DFT results

crystal & symmetry & case & functional & result & lab value \\
\hline
Au3Cd & Pm-3m & - & DFT (r2SCAN) & n(Au 5d) per atom summed over filled states 9.8; Au 5d-band center vs. EF (occupied states) -4.60 eV; n(Cd 4d) per atom summed over filled states 10; Cd 4d-band center vs. EF (occupied states) -9.50 eV & - \\
SrAl2S4 & Cccm & - & DFT (r2SCAN) & high-frequency dielectric constant 4.21; lattice contribution to the static dielectric constant 3.78; refractive index 2.05; linear birefringence 0.100; below-gap reflectance 0.119; electronic polarizability 20.4 Å³ per formula unit & - \\
BeB2C2 & Pmmn & - & DFT (r2SCAN) & electron effective mass for density of states calculations 0.37 m_0; electron effective density of states (Nc) at 300 K 5.7e+18 cm⁻³; gap to the next-higher conduction band 1.89 eV; effective hole mass 0.73 m_0; mdh* 3.3 m_0; effective density of states in the valence band at 300 K 1.5e+20 cm⁻³ & - \\
Sr3In4Pb (001) surface & Cmcm & SrPb-terminated, with Sr beneath and, on the other side, Sr-terminated, with In beneath & DFT (r2SCAN) & averaged surface energy E_surf 0.55 J m-2; isotropic part of the mean tensile surface stress 1.0 N/m & - \\
Ni2Rh2GeSi & P4mm & - & DFT (r2SCAN) & interband ε2 at 0.5 eV 47; interband ε2 at 0.75 eV 40; interband ε2 at 1 eV 28; interband ε2 at 1.25 eV 21; interband ε2 at 1.5 eV 18; interband ε2 at 2 eV 18 & - \\
orthorhombic I & - & - & DFT-LDA & volume 36.2 Å³ per atom & volume 41.15 Å³/atom (100 K, diffraction) \\
La2N2Te & C2/c & - & DFT (r2SCAN) & computed band gap 0.87 eV & - \\
ScWO4 & Cmmm & (131) surface, ending in O over O and ScW, from the bulk band edges & r²SCAN+U & conduction band minimum below the vacuum level 3.51 eV & - \\
VFe2Pt & P4/mmm & - & r²SCAN + spin-orbit coupling & orbital moment μL of Pt for spins parallel to the c axis 0.040 Bohr magnetons; local orbital moment on Pt for spin quantisation along the a axis 0.037 Bohr magnetons & - \\
C16H20MnN10O4S2 & P-1 & - & r²SCAN+rVV10 & zz component of the Mn electric-field-gradient tensor in its principal axis system -3.34 ×10²¹ V/m²; quadrupole asymmetry parameter for manganese 0.82; absolute value of the nuclear quadrupole coupling constant of manganese 26.7 MHz; position of the highest-frequency peak in the manganese NQR spectrum 7.26 MHz; zz component of the S electric-field-gradient tensor in its principal axis system 21.2 ×10²¹ V/m²; quadrupole asymmetry parameter for sulfur 0.07 & - \\
Cu5O2(PO4)2 & P-1 & - & r²SCAN+U & heat of formation -1.54 eV atom⁻¹ & - \\
Y5GeSe4 & I4/m & - & DFT (r2SCAN) & interband ε2 at 0.5 eV 15; interband ε2 at 0.75 eV 4.8; interband ε2 at 1 eV 2.3; interband ε2 at 1.25 eV 1.4; interband ε2 at 1.5 eV 1.2; interband ε2 at 2 eV 3.2 & - \\